Simulation summary

At the DFT-r2SCAN level, boron carbide (B₁₃C₂) shows a bulk modulus K of 230 GPa. In experiments on it, the bulk modulus is 222 GPa (trigonal boron carbide, ordered, single crystal, 293 K, single-crystal XRD in diamond anvil cell). According to DFT-r2SCAN, rhombohedral Eu₃(AsO₄)₂ (R3̄m) (remark: the magnetic order is undecided) has a max. atomic moment of 6.81 μB, a μ0M of 1.36 T, a modulus of the electron spin polarization P(EF) of 97 % and an energy change from FM to the most stable non-FM ordering of 2 meV per magnetic atom. According to DFT-r2SCAN, NaZn4Al (P-6m2) has an electrical resistivity of a square nanowire 8 nm wide at 300 K (r2SCAN) of 20.2 μΩ cm. According to DFT-r2SCAN, KIn2Sn2 (I4/mmm) has a volumetric mass density of 5.29 g/cc, an energy relative to competing phases of 23 meV/atom, a cohesive energy Ec of 2.65 eV per atom and a Fermi-level density of states of 0.24 per eV per atom. According to DFT-r2SCAN, Mn2IrGe (I4/mmm) has a max. atomic moment of 3.70 μB, a μ0M of 0.00 T, a modulus of the electron spin polarization P(EF) of 0.0 % and an energy change from FM to the most stable non-FM ordering of -135.3 meV per magnetic atom. At the optB86b-vdW level, monoclinic TlGe₃TeI₅ (Pm) shows a heat of formation of -0.3 eV per atom. According to DFT-r2SCAN, Li2BeO2 (I-42d) has a computed smallest direct gap of 6.48 eV. At the DFT-r2SCAN level, Ni2InGa2 (P-3m1) shows a volume of 15 Å^3/atom. According to DFT-PBE, cubic Laves phase NdIr₂ has a heat of formation of -0.7 eV per atom. Experiment gives it a formation enthalpy of -203 kJ/mol (by direct synthesis calorimetry). At the r2SCAN with independent particles and HSE06's gap, at 1064 nm level, tetragonal KNaAgPS₄ (I4̄) (gap: HSE06, wavelength: 1064, thickness: 500) shows a refractive index n at 1064 nm (below the direct band gap) of 2.12 and a birefringence Δn at 1064 nm for a photon energy below the direct gap of 0.083. At the r2SCAN+rVV10 level, KB2PO6 (Cc) shows an ε(0) of 5. At the DFT-PBEsol level, tetragonal ordered CaTe₀.₅Se₀.₅ (P4/mmm) shows a polycrystalline transverse sound velocity of 2.639 km/s and a Debye characteristic temperature from elastic data of 285.6 K. According to DFT-PBE, orthorhombic gadolinium scandium sulfide GdScS₃ (Pnma) has a volumetric mass density of 4.57 g/cc, an energy relative to competing phases of -1 meV/atom and a cohesive energy Ec of 5.42 eV per atom. According to r2SCAN+U fit to orders, LiV4O8 (P1) (transition: Curie) has a Curie temperature TC in the mean-field approximation (energy-mapping method) of 352 K, a Weiss temperature θ from a fit to spin-configuration energies of 311 K, a width of the magnon spectrum from mapping the energies of magnetic orders onto a spin model of 316 meV and a spin-wave stiffness constant from a fit to the energies of magnetic configurations of 257 meV Å². According to CHGNet 0.3.0 (machine-learned potential), zinc blende aluminium arsenide (F4̄3m) (remark: without LO-TO splitting) has a highest optical phonon frequency at Γ of 183 cm-1. Experiment gives it a highest zone-centre phonon of 363 cm⁻¹ (zinc blende, Raman). According to DFT-PBE, the (101̄1) facet of hexagonal IrB (iridium monoboride) (P6₃/mmc) has a work function φ of 5.3 eV. According to DFT-r2SCAN, rhombohedral CsCd(NO₂)₃ (caesium cadmium nitrite) (R3) has a volumetric mass density of 3.93 g/cc, an energy relative to competing phases of 101 meV/atom and a cohesive energy Ec of 3.73 eV per atom. At the DFT-r2SCAN level, LiTiNiIn (F-43m) (remark: without LO-TO splitting) shows a highest optical phonon frequency at Γ of 441 cm-1. According to optB88-vdW, cubic intermetallic CuMgPdSn (F4̄3m) has a lowest zone-centre optic mode frequency (negative when imaginary) of 78.51 cm-1. At the r2SCAN with spin-orbit coupling in second variation level, tetragonal potassium bismuth iron oxide KBiFe₂O₅ (P4/mmm) shows a μ_orb of the most magnetic atom (r2SCAN) of 0.016 μB. According to DFT-PBE, Hg2ZnCdTe4 (I-42m) has a computed electronic band gap of 0.0 eV. According to GLLB-SC, CdZn2S3 (I-4m2) has a computed minimum direct band gap of 3.052 eV. According to DFT-r2SCAN, rhombohedral intermetallic Zr₂Nb₃Re (R3̄m) has a heat of formation of -0.2 eV per atom. According to DFT (LDA), CdZnSe2 (P-4m2) has an electron effective mass m* of 0.07 mₑ.